DFT results

crystal; symmetry; system; functional; remark; top zone-centre optical mode [cm⁻¹]; experimental value
copper(I) tetracyanoborate (CuBC4N4); No. 215; (001) in-plane biaxial strain of -2.4%, no out-of-plane cell relaxation; GGA-PBEsol; without LO-TO splitting; 2309; -
triclinic zinc molybdenum oxide; -; -; r²SCAN; without LO-TO splitting; 996; ZnMoO4 (P2/c): highest zone-centre phonon 878 cm⁻¹ (powder, FT-Raman)
MgSc3Co2; No. 123; -; PET-OMat-S (machine-learned potential); without LO-TO splitting; 281; -
Cd5BeS3Se3; No. 156; -; SevenNet-l3i5 (machine-learned potential); without LO-TO splitting; 516; -
PdCuSbO; P4/nmm; on the lattice of PdCuAsO; MACE-MPA-0 (machine-learned potential); without LO-TO splitting; 561; -
zinc hexafluoroarsenate (Zn(AsF6)2); No. 2; -; r2SCAN+rVV10; without LO-TO splitting; 772; -
LiTlCd2F4Cl2; No. 107; external pressure of 1 GPa; HSE; without LO-TO splitting; 453; -
In2BiSbSe4; No. 10; -; SOGGA; without LO-TO splitting; 137; -